Calculated properties

[r2SCAN with hybrid band edges] a-Sc₀.₇B₀.₃O₀.₉₁N₀.₃₉ on top of GaN (remark: a learned potential made the glass): hole barrier = -0.051 eV
[HISS] Ba3Tb2P4S16 (Pbcn), on the r2SCAN structure (remark: 4f levels left out): calculated least direct gap = 3.85 eV
[r²SCAN] CuAu₄Zn₅ (P4/mmm): states at the Fermi level per eV per atom of its element (Cu 3d) = 0.065, states at the Fermi level per eV per atom of its element (Au 5d) = 0.054, states at the Fermi level per eV per atom of its element (Zn 3d) = 0.005
[PBE0] beta-Si₃N₄, B_Si–V_N complex (remark: B_Si–v_N(-2) has rearranged away from the named sites): binding energy (positive if they attract) (B_Si(-1) + v_N(-1) → B_Si–v_N(-2)) = -0.66 eV
[HSE06] PtNiCu₂ (I4/mmm): calculated band gap = 0.00 eV
[r²SCAN] La₄Sn₅Si₂ (P2/m): mean energy of a set of vacancies = 1.01 eV
[r2SCAN+rVV10 shifted to the HSE06 gap] SrGeSe₂ (C2/c): refractive index at 589 nm (nearly perpendicular to the bc plane) = 3.12, refractive index at 589 nm (along b) = 3.34, refractive index at 589 nm (at 8° from c) = 3.34
[r²SCAN] Sc2Hf2ZrGe3 (Cmcm), (001) surface: work function = 3.05 eV
[HSE06] Ra₂Fe₂O₅ (P4/mmm): calculated least direct gap = 2.46 eV, calculated band gap with spin-orbit coupling = 2.42 eV
[r²SCAN] HfZrAuC (R3m): electrons per atom (filled shells, Hf 5d) = 2.9, band centre from the Fermi level (filled shells, Hf 5d) = -3.10 eV, electrons per atom (filled shells, Zr 4d) = 3.0, band centre from the Fermi level (filled shells, Zr 4d) = -2.58 eV, electrons per atom (filled shells, Au 5d) = 9.6, band centre from the Fermi level (filled shells, Au 5d) = -4.83 eV
[LDA (VWN)] MgZrCuAg (F-43m), on the lattice of MgZrAuAg: calculated band gap = 0.00 eV
[HSE06] La₄Si₂O₇Se₃ (I4₁/amd), Zr_La, 16h position, fractional coordinates 0, 0.01, 0.33: transition level above valence band (+2/+1) = 0.04 eV, transition level below conduction band (+2/+1) = 3.29 eV, transition level above valence band (+1/0) = 2.21 eV, transition level below conduction band (+1/0) = 1.12 eV, transition level above valence band (0/-1) = 2.66 eV, transition level below conduction band (0/-1) = 0.67 eV
[r²SCAN] Hg₂Zn₂Ti₉N₈ (R-3m), without spin polarization: energy of formation = -1.50 eV/atom
[r2SCAN+rVV10] LaNbO₄ (I4₁/a): volume = 14.0 Å³/atom; vs measured: LaNbO4 (C2/c): volume = 13.95 Å³/atom (diffraction)
[r2SCAN+rVV10] CsCdSnCl₅ (C2/c): volume = 33.6 Å³/atom
[r2SCAN+rVV10] Sr3InP (C2/m): mean Bader charge (Sr) = 1.32 e, mean Bader charge (In) = -1.84 e, mean Bader charge (P) = -2.11 e
[HSE06] SrO₂ (Pnma): reflectance at 589 nm = 6.323 %, refractive index at 589 nm = 1.672, extinction coefficient at 589 nm = 0.000, refractive index at 193 nm = 1.851, extinction coefficient at 193 nm = 0.155
[r²SCAN] ErMg2 (P63/mmc), (10-10) surface, ending in half a plane of Mg over 2 Mg and Er2Mg: outer atoms move out from slab middle (Mg) = -0.25 Å
[r²SCAN] Sr₂ZnPtO₆ (R-3): vibrational free energy (50 K) = 52 meV/atom, vibrational free energy (100 K) = 49 meV/atom, vibrational free energy (200 K) = 36 meV/atom, vibrational free energy (298 K) = 14 meV/atom, vibrational free energy (600 K) = -92 meV/atom, vibrational free energy (1000 K) = -289 meV/atom
[r2SCAN shifted to the HSE06 gap] CsZnAcF₆ (Imma): onset of direct absorption at 1 per μm = 8.29 eV, calculated onset above band gap = 1.30 eV, onset of direct absorption at 10 per μm = 9.16 eV, direct absorption at 589 nm = 0.00 per μm, efficiency of an ideal solar cell 0.5 μm thick by direct absorption = 0.0 %
[PBEsol] Ta₂CoAl₃ (R-3m), at 10 GPa: calculated band gap = 0.00 eV
[r2SCAN + spin-orbit coupling] ZnSnAsP (R3m) (remark: The undoped crystal's own electrons and holes change the coefficient by 10 μV/K or more up to 10¹⁹ per cm³ at 600 K and up to 10¹⁹ at 900 K, and the second set's often at heavier doping and lower temperature too. Those values, of which some even have their sign reversed, hang on the gap, and on giving electrons and holes the same relaxation time. r2SCAN usually makes a gap too narrow. HSE06 gives these bands a gap of 0.57 eV): undoped conductivity over relaxation time (a, 300 K) = 0.016 ×10¹⁸ per Ω m s, undoped conductivity over relaxation time (a, 600 K) = 0.38 ×10¹⁸ per Ω m s, undoped conductivity over relaxation time (a, 900 K) = 1.6 ×10¹⁸ per Ω m s, undoped conductivity over relaxation time (c, 300 K) = 0.0092 ×10¹⁸ per Ω m s, undoped conductivity over relaxation time (c, 600 K) = 0.24 ×10¹⁸ per Ω m s, undoped conductivity over relaxation time (c, 900 K) = 1.1 ×10¹⁸ per Ω m s
[r2SCAN + spin-orbit coupling] Sc2Te3 (P21/m), electrons (remark: The undoped crystal's own electrons and holes change the coefficient by 10 μV/K or more up to 10¹⁸ per cm³ at 300 K, up to 10¹⁹ at 600 K and up to 10²⁰ at 900 K, and the second set's often at heavier doping and lower temperature too. Those values, of which some even have their sign reversed, hang on the gap, and on giving electrons and holes the same relaxation time. r2SCAN usually makes a gap too narrow. HSE06 gives these bands a gap of 0.56 eV): Seebeck coefficient at 600 K (doping 1e+18 per cm³) = 40 μV/K, Seebeck coefficient at 600 K (doping 1e+19 per cm³) = -139 μV/K, Seebeck coefficient at 600 K (doping 1e+20 per cm³) = -276 μV/K, Seebeck coefficient at 600 K (doping 1e+21 per cm³) = -107 μV/K
[HSE06 + spin-orbit coupling] K2GeAs2 (Ibam), holes: Seebeck coefficient at 900 K (doping 1e+18 per cm³) = 732 μV/K, Seebeck coefficient at 900 K (doping 1e+19 per cm³) = 535 μV/K, Seebeck coefficient at 900 K (doping 1e+20 per cm³) = 339 μV/K, Seebeck coefficient at 900 K (doping 1e+21 per cm³) = 156 μV/K
[r²SCAN] Lu3ScO6 (R-3): bulk over shear modulus = 2.23, longitudinal sound speed = 5.69 km/s, transverse sound speed = 3.02 km/s, mean sound speed = 3.37 km/s, Debye temperature = 423 K, minimum lattice thermal conductivity = 1.2 W/(m K)
[r2SCAN+rVV10] a-Hf-Ba-O (cation ratio Hf:Ba = 65:35) (remark: a learned potential made the glass): density = 7.74 g/cm³
[HSE06 + spin-orbit coupling] TiAl3-type NbGa₃: undoped Seebeck coefficient (a, 300 K) = 4 μV/K, undoped Seebeck coefficient (a, 600 K) = 14 μV/K, undoped Seebeck coefficient (a, 900 K) = 23 μV/K, undoped Seebeck coefficient (c, 300 K) = -35 μV/K, undoped Seebeck coefficient (c, 600 K) = -36 μV/K, undoped Seebeck coefficient (c, 900 K) = -29 μV/K
[r²SCAN] FeCu₆Zn₁₂ (R-3): states at the Fermi level per eV per atom of its element (Fe 3d) = 1.18, states at the Fermi level per eV per atom of its element (Cu 3d) = 0.072, states at the Fermi level per eV per atom of its element (Zn 3d) = 0.006
[r²SCAN] LaCu₂ScO₂Se₂ (P4mm) (remark: signs depend on the cell's orientation): Pockels coefficient (r51) = 10.2 pm/V, Pockels coefficient (r13) = 1.76 pm/V, Pockels coefficient (r33) = 1.37 pm/V
[r2SCAN+rVV10] a-Si-Al-Zr-O (cation ratio Si:Al:Zr = 55:36:9) (remark: a learned potential made the glass): density = 2.68 g/cm³
[HSE06] AgCuAl₂Se₄ (I-4): lowest optical phonon at the zone centre (negative if imaginary) = 45.10 cm⁻¹
[r2SCAN+U] LiNi(SO4)2 (P1): energy above hull = 83 meV/atom, density = 2.95 g/cm³